Calculated properties

When RhPt8 (I4/mmm) (-0.75% uniaxial strain along [001]) is calculated with r2SCAN+SOC, the atomic volume is 15.1 Å³ per atom.
We ran PET-OMat-S (machine-learned potential) on La₈P₃NS₃ (R3̄m, No. 166) and found that its atomic volume is 27.3 Å³ per atom.
When Ca₂Pd₃Ga (R3̄m, No. 166) is calculated with WC, the atomic volume is 18.4 Å³ per atom.
In experiments on FeTaTe3 (P21), the volume is 25.28 Å³/atom (diffraction). When FeTaTe3 (P21/m) is calculated with r2SCAN+rVV10, the atomic volume is 26.8 Å³ per atom.
In experiments on CaSnSiO5 (C2/c), the volume is 12.17 Å³/atom (diffraction). We ran r2SCAN+D4 on CaSnSiO5 (C2/c) and found that its atomic volume is 12.2 Å³ per atom.
In the lab, CsMnP (P4/nmm) shows a volume of 26.67 Å³/atom (diffraction). We ran r2SCAN+rVV10 on CsMnP (P4/nmm, No. 129) and found that its atomic volume is 26.3 Å³ per atom.
We ran r2SCAN-L on Sn3Sb2Se6 (P-31m) and found that its atomic volume is 29.3 Å³ per atom.
When Cu₇Al (Fm3̄m, No. 225) is calculated with r2SCAN, the atomic volume is 11.8 Å³ per atom.
We ran r2SCAN on V₂W₃Mo₂ (C2/m, No. 12) and found that its atomic volume is 15.1 Å³ per atom.
We ran r2SCAN+rVV10 on Cs₄PoSe (P4/mmm, No. 123) and found that its atomic volume is 54.6 Å³ per atom.
Experimentally, Sr2Ta2O7 (Cmc21) has a volume of 13.84 Å³/atom (diffraction). When Sr₂Ta₂O₇ (Cmc2₁, No. 36) is calculated with r2SCAN+rVV10, the atomic volume is 13.8 Å³ per atom.
When FeScO₃ (Pnma, No. 62) is calculated with r2SCAN+U, the atomic volume is 10.3 Å³ per atom.
We ran r2SCAN+U on V6F13 (P-1) and found that its atomic volume is 14.1 Å³ per atom.
We ran r2SCAN on In₂Ga₂AsSb₃ (R3̄m, No. 166) (ε_[0001] = -2.25%, uniaxial) and found that its atomic volume is 24.5 Å³ per atom.
We ran vdW-DF2 on Sr₄CdHgAs₄ (Cm, No. 8) and found that its atomic volume is 31.7 Å³ per atom.
We ran r2SCAN on Cs₂CdCl₃I (I4mm, No. 107) and found that its atomic volume is 37.2 Å³ per atom.